The electron affinity of the fluorine atom is 328 kJ/mol.

What is the electron affinity of neon? It is zero or negative, since the atom doesn't bind an extra electron.

Tables give the electron affinity of sodium as 53 kJ/mol.

The electron affinity of magnesium is not positive, as its atom forms no stable anion.

Aluminum has an electron affinity of 42 kJ/mol.

The electron affinity of the silicon atom is 134 kJ/mol.